Computed values

Compound & Symmetry & Method & Remark & Result & measured \\
\hline
trigonal NaGaPH & P3m1, No. 156 & DFT-r2SCAN & - & band-gap shift per unit pressure 24.1 meV/GPa; calculated dE_g/d ln V -0.84 eV; calculated slope of the minimum direct gap vs. ln(V/V_0) -4.48 eV; hydrostatic bulk modulus 34.7 GPa & - \\
monoclinic LaMoO4 & C2/c, No. 15 & r2SCAN+U & - & band-gap shift per unit pressure -8.5 meV/GPa; calculated dE_g/d ln V 1.10 eV; calculated slope of the minimum direct gap vs. ln(V/V_0) 1.21 eV; slope of ln(magnetic moment) vs. ln(volume) 0.21; hydrostatic bulk modulus 129 GPa & - \\
SrCaIn4O8 & R3m & DFT-r2SCAN & - & band-gap shift per unit pressure 27.0 meV/GPa; calculated dE_g/d ln V -3.46 eV; calculated slope of the minimum direct gap vs. ln(V/V_0) -3.83 eV; hydrostatic bulk modulus 128 GPa & - \\
cubic Ba4Cu3TiO9 & Pm-3n, No. 223 & DFT-r2SCAN & - & band-gap shift per unit pressure -0.2 meV/GPa; calculated dE_g/d ln V 0.03 eV; calculated slope of the minimum direct gap vs. ln(V/V_0) 0.07 eV; slope of ln(magnetic moment) vs. ln(volume) 0.41; hydrostatic bulk modulus 131 GPa & - \\
monoclinic NbVO4 & P2_1/c, No. 14 & r2SCAN+U & - & band-gap shift per unit pressure -10.6 meV/GPa; calculated dE_g/d ln V 2.33 eV; calculated slope of the minimum direct gap vs. ln(V/V_0) 2.34 eV; slope of ln(magnetic moment) vs. ln(volume) 0.35; hydrostatic bulk modulus 219 GPa & - \\
MnSn2F11 & C2 & r2SCAN+U & - & band-gap shift per unit pressure 5.2 meV/GPa; calculated dE_g/d ln V -0.22 eV; calculated slope of the minimum direct gap vs. ln(V/V_0) -0.22 eV; slope of ln(magnetic moment) vs. ln(volume) 0.00; hydrostatic bulk modulus 43.3 GPa & - \\
gamma-lithium tetrathiophosphate & - & DFT-r2SCAN & - & band-gap shift per unit pressure -11.9 meV/GPa; calculated dE_g/d ln V 0.40 eV; calculated slope of the minimum direct gap vs. ln(V/V_0) 0.50 eV; hydrostatic bulk modulus 33.7 GPa & - \\
Zr2FePdSb2 & I-42d & DFT-r2SCAN & - & band-gap shift per unit pressure 5.1 meV/GPa; calculated dE_g/d ln V -0.70 eV; calculated slope of the minimum direct gap vs. ln(V/V_0) -1.49 eV; hydrostatic bulk modulus 138 GPa & - \\
orthorhombic BaY2PdSe4 & Cmcm, No. 63 & r2SCAN+rVV10 & - & band-gap shift per unit pressure -23.2 meV/GPa; calculated dE_g/d ln V 1.55 eV; calculated slope of the minimum direct gap vs. ln(V/V_0) 0.95 eV; hydrostatic bulk modulus 66.7 GPa & - \\
tetragonal K2Ce(PO4)2 & I4_1/amd, No. 141 & DFT-r2SCAN & - & band-gap shift per unit pressure 49.6 meV/GPa; calculated dE_g/d ln V -3.64 eV; calculated slope of the minimum direct gap vs. ln(V/V_0) -3.66 eV; hydrostatic bulk modulus 73.3 GPa & K2Ce(PO4)2 (monoclinic, P21/c): bulk modulus = 52 GPa (high-pressure powder XRD) \\
LiTbSe2 & R-3m & DFT-r2SCAN & 4f levels left out & band-gap shift per unit pressure -102 meV/GPa; calculated dE_g/d ln V 4.41 eV; calculated slope of the minimum direct gap vs. ln(V/V_0) 2.26 eV; hydrostatic bulk modulus 43.2 GPa & - \\
monoclinic ordered Ba0.25Sr0.5Ca0.25Te & P2/m, No. 10 & r2SCAN+rVV10 & - & band-gap shift per unit pressure -67.5 meV/GPa; calculated dE_g/d ln V 2.46 eV; calculated slope of the minimum direct gap vs. ln(V/V_0) 2.46 eV; hydrostatic bulk modulus 36.4 GPa & - \\